First-principles data

Crystal  Space group  Case  Theory  Remark  Result  experiment
Cs₂BaHgF₆  Fm3̄m, no. 225  -  r2SCAN  -  shortest Hg–F bond length 2.30 Å; shortest Ba–F bond length 2.52 Å; shortest Cs–F bond length 3.40 Å  -
TiNiRhPt  Pmmm, no. 47  -  r2SCAN  -  density of states at the Fermi energy including spin-orbit interaction 0.36 per eV per atom; atomisation energy per atom including spin-orbit effects 5.66 eV atom⁻¹  -
Bi₂Hg₃S₂Cl₈  C2/m, no. 12  -  revPBE  -  enthalpy of formation -0.65 eV atom⁻¹  -
MnTaMoIr  P4/nmm, no. 129  -  rVV10  -  energy per atom referenced to the F4̄3m atomic arrangement 10.30 meV/atom  -
2H-GaP  -  O dopant on a P site  r²SCAN with HSE06 band edges  -  transition level ε(+/0) measured from the VBM 1.16 eV; transition level ε(+/0) measured down from the CBM 1.00 eV; transition level ε(0/-) measured from the VBM 1.28 eV; transition level ε(0/-) measured down from the CBM 0.88 eV  GaP (F-43m): defect level above the valence band = 1.452 eV (for O, deep donor, 0/+ transition, O on P site), defect level below the conduction band = 0.89 eV (for O, deep donor, O on P site)
Ba₂Si  Pnma, no. 62  -  r2SCAN  -  pressure dependence ∂ν_i/∂P of the highest-frequency vibration 10.4 cm-1/GPa; Grüneisen parameter of the highest-frequency mode 1.16; minimum phonon Gruneisen parameter with a low-frequency cutoff of 50 cm-1 -0.3; bulk modulus of elasticity 24 GPa  -
Ca2Ir4AlGe3  P-4m2  -  r2SCAN  -  bare plasma frequency ω_pl 3.97 eV; r.m.s. Fermi speed 5.30 ×10⁵ m/s; bulk resistivity × electron mean free path 17.2 ×10⁻¹⁶ Ω m²; minimum unscreened plasma frequency 2.93 eV; Drude plasma energy (maximum over directions) 4.40 eV; resistivity–mean free path product along the best axis 14.1 ×10⁻¹⁶ Ω m²  -
Ga₂PN  Pmc2₁, no. 26  -  PET-OMAD-S+D3(BJ) (machine-learned potential)  -  VRH shear modulus G 67.48 GPa; isotropic Young's modulus in the Voigt–Reuss–Hill (VRH) scheme 171.1 GPa; ν (Hill average) 0.268; Vickers hardness (empirical model) 10.19 GPa; polycrystalline longitudinal elastic wave velocity v_l 6.438 km/s; polycrystalline shear wave velocity 3.627 km/s  -
Pd2Ag3Au6  C2/m  -  r2SCAN  -  lightness (L*) 81; a* (CIELAB colour) 2; CIELAB yellow-blue coordinate b* 7; CIELAB chroma C* 8  -
ScW₄Mo₅  P4/mmm, no. 123  -  r2SCAN  -  unscreened free-electron (Drude) plasma energy 4.48 eV; minimum Drude plasma frequency over polarization directions 2.47 eV; lowest plasmon energy 15.46 eV; −ε_1/ε_2 at 633 nm 0.18; absorptance averaged over the solar spectrum in the opaque limit 34 %; luminous transmittance of a 10 nm thick film 17 %  -
Dy3SnC  Pm-3m  -  r2SCAN  -  real part of the dielectric function at 633 nm 5.6; imaginary part of the dielectric function at 633 nm 19  -
ordered Mg₀.₇₅Hg₀.₂₅S  Pmn2₁, no. 31  electrons as charge carriers  HSE06 with spin–orbit coupling  -  thermoelectric power (TEP) at 600 K with doping of 1e+18 per cubic centimetre -421 μV/K; thermoelectric power (TEP) at 600 K with doping of 1e+19 per cubic centimetre -230 μV/K; thermoelectric power (TEP) at 600 K with doping of 1e+20 per cubic centimetre -81 μV/K  -
BaMgCr₂O₈  P3̄m1, no. 164  -  r2SCAN  -  electron effective mass m_n* (density of states) 10 m_e; effective density of states at the conduction band edge at 300 K 8e+20 per cm³; energy separation between the two lowest conduction bands 0.00 eV; effective mass of holes 2.4 m_e; m*_DOS,h 4.2 m_e; effective density of states in the valence band at 300 K 2.1e+20 per cm³  -
LiMnIn₄S₈  Cm, no. 8  -  r2SCAN  -  Mn local moment 3.73 Bohr magnetons  -
Ba₂SrAs₂  P2₁/c, no. 14  -  r²SCAN+rVV10 and r²SCAN  -  strongest IR peak position 122 cm^-1; integrated IR intensity (strongest peak) 226 km/mol; summed IR intensity ΣI_IR 1151 km/mol; ω_LO,max 203 cm^-1  -
Li₂SrGeS₄  I4̄2m, no. 121  H interstitial defect  r²SCAN with HSE06 band edges  -  transition level ε(+/-) measured from the VBM 2.15 eV; transition level ε(+/-) measured down from the CBM 1.09 eV  -
Y₉Al₃SO₂  P3̄m1, no. 164  -  PBEsol  -  enthalpy of formation -1.24 eV atom⁻¹  -
GdOs₂Si₂  I4/mmm, no. 139  -  r2SCAN  -  reflectance at 450 nm 39 %; reflectance at 550 nm 38 %; reflectance at 633 nm 38 %; reflectance at 650 nm 39 %  -
Sc₂SbN  P4/nmm, no. 129  -  r2SCAN  -  lightness (L*) 69; a* (CIELAB colour) -1; CIELAB yellow-blue coordinate b* -1; CIELAB chroma C* 1  -
Er-124 (Ba₂ErCu₄O₈)  -  -  r2SCAN  4f moments left out  d ln μ/d ln V of the magnetic moment μ 0.23; bulk modulus B 111 GPa  -
Mg2CrTi3S8  R-3m  -  r2SCAN  -  Cr 3d orbital occupancy per atom 4.6; barycentre of the filled part of the Cr 3d band referenced to the Fermi energy -2.94 eV; Ti 3d orbital occupancy per atom 2.6; barycentre of the filled part of the Ti 3d band referenced to the Fermi energy -2.83 eV; S 3p orbital occupancy per atom 4.9; barycentre of the filled part of the S 3p band referenced to the Fermi energy -3.85 eV  -
Tl  P63/mmc  -  AM05  -  second-order elastic constant C33 55.4 GPa; second-order elastic constant C44 7.9 GPa; second-order elastic constant C66 4.3 GPa  C33 = 54.9 GPa (α-Tl, hcp), C44 = 7.26 GPa (single crystal, 300 K), C66 = 2.7 GPa (hcp, 300 K)
FeCoPtNi  Pmmm, no. 47  -1% biaxial strain parallel to (001)  EAM (force field)  -  average volume per atom 11.7 Å³ per atom  -
tetragonal scheelite BiVO₄  -  +1% [001] uniaxial strain  r2SCAN  -  static dielectric constant κ 83.8  unstrained BiVO4 (C2/c): static permittivity = 68 (polycrystal, microwave measurement at 5 GHz)
Na₂LiWO₃F₃  R3, no. 146  -  r2SCAN  -  static dielectric constant κ 7.1  -
chalcopyrite-type ZnSiP₂  -  -  a fit to the RPA's screening (on r²SCAN's bands)  -  range-separation parameter μ 1.26 Å⁻¹  -
double perovskite Cs₂NaYCl₆  -  -  HSE06  -  calculated direct band gap 6.51 eV  -
Ti₃Te₄  C2/m, no. 12  -  LDA  -  near-Fermi-level density of states (DOS, window half-width ≈ 0.2 eV) 1.010 states/eV per atom  -
In₂Sn₃S₇  P2₁/m, no. 11  -  HSE06  -  calculated direct band gap 1.02 eV; calculated band-gap energy (incl. SOC) 1.02 eV; calculated smallest direct gap including spin–orbit coupling (SOC) 1.02 eV  -
FeRhCu₂  I4̄m2, no. 119  -  r2SCAN  -  total magnetic moment per atom 0.98 μ_B/atom  -
SrCuSb  P6₃/mmc, no. 194  Cu vacancy  HSE06  -  transition level ε(0/-) measured from the VBM 0.00 eV; transition level ε(0/-) measured down from the CBM 0.40 eV  -
PtCo₂Ge₂  P4/mbm, no. 127  -  vdW-DF-cx  -  calculated bandgap energy 0.00 eV  -